Computed values

Sr2Sc3Bi4 (P21/c) by r2SCAN+rVV10 → formation energy per atom -0.94 eV/atom
cubic perovskite MoBaO3 by TM → formation energy per atom -2.53 eV/atom [experimental value: formation enthalpy -1228 kJ/mol (cubic perovskite, powder, 298.15 K, oxygen bomb calorimetry)]
indium gallium aluminum nitride InGa3Al2N6 (C222) by PBEsol+D3(BJ) (remark: doubtful: it includes the strain energy of another functional's geometry) → formation energy per atom -0.98 eV/atom
HgTe (P-3m1) by r2SCAN+rVV10 → formation energy per atom -0.06 eV/atom [experimental value: HgTe (F-43m): formation enthalpy -7.6 kcal/mol (298 K)]
AgAsO3 (C2/c) by r2SCAN → formation energy per atom -0.95 eV/atom
VSbO3 (Pnma) by r2SCAN+U → formation energy per atom -1.84 eV/atom
RuAuAl2 intermetallic (Cmmm) by r2SCAN → formation energy per atom -0.54 eV/atom
CdGa4As4S (R3m) by r2SCAN+rVV10 → formation energy per atom -0.50 eV/atom
Ti8NiZn3 intermetallic (P4/mmm) by r2SCAN → formation energy per atom -0.21 eV/atom
magnesium nickel oxide Mg3NiO4 (Pm-3m) by r2SCAN → formation energy per atom -2.56 eV/atom
TiTaMoGa intermetallic (P4mm) by r2SCAN → formation energy per atom -0.34 eV/atom
cesium lithium bromide Cs3LiBr4 (Pm-3m) by AM05 → formation energy per atom -1.84 eV/atom
palladium silicide (P4/nmm) by LDA (remark: doubtful: it includes the strain energy of another functional's geometry) → formation energy per atom -0.67 eV/atom [experimental value: Pd2Si (P-62m): formation enthalpy -240 kJ/mol, or -0.828 eV/atom (298 K)]
BePb2SSe2 (I4mm) by r2SCAN → formation energy per atom -0.49 eV/atom
zinc hafnium sulfide Zn4HfS6 (P2/m) by r2SCAN+rVV10 → formation energy per atom -1.12 eV/atom
Sn2HfSSe5 (P3m1) by SCAN (remark: doubtful: it includes the strain energy of another functional's geometry) → formation energy per atom -0.78 eV/atom
LiIr2 intermetallic (Fd-3m) by rMS-RPBEl → formation energy per atom 0.20 eV/atom
indium aluminum selenide InAlSe2 (C2/m) by r2SCAN+rVV10 → formation energy per atom -0.75 eV/atom
TmPb2SbO6 (C2/c) by r2SCANh → formation energy per atom -2.09 eV/atom
potassium manganese tin iodide KMnSnI5 (C2/c) by r2SCAN+U+rVV10 → formation energy per atom -0.88 eV/atom
strontium neodymium aluminum oxide SrNdAlO4 (I4mm) by r2SCAN+rVV10 → formation energy per atom -3.51 eV/atom
InSn2 intermetallic (I4/mmm) by optB86b-vdW (remark: doubtful: it includes the strain energy of another functional's geometry) → formation energy per atom 0.00 eV/atom
copper selenophosphate (P-43m) by PET-MAD-S 1.6 (machine-learned potential) → formation energy per atom -0.18 eV/atom
C6H13Cl2CoN5O4 (P-1) by r2SCAN+rVV10 → formation energy per atom -0.49 eV/atom
W2Hf2BaK3O12 (P-4m2) by r2SCAN → formation energy per atom -2.88 eV/atom
LiP3 (I212121) by r2SCAN+rVV10 → formation energy per atom -0.23 eV/atom
Sr5In2Ge (I4/mcm) by r2SCAN → formation energy per atom -0.46 eV/atom
Y6Co2Cu intermetallic (Immm) by r2SCAN → formation energy per atom -0.06 eV/atom
BaSrAu intermetallic (P3m1) by r2SCAN+rVV10 → formation energy per atom -0.49 eV/atom
SnGe5S2Te4 (Cm) by PBEsol → formation energy per atom -0.17 eV/atom
Ca2AgAu intermetallic (P21/m) by r2SCAN → formation energy per atom -0.59 eV/atom
Ta5NbC2As2 (Amm2) by r2SCAN → formation energy per atom -0.58 eV/atom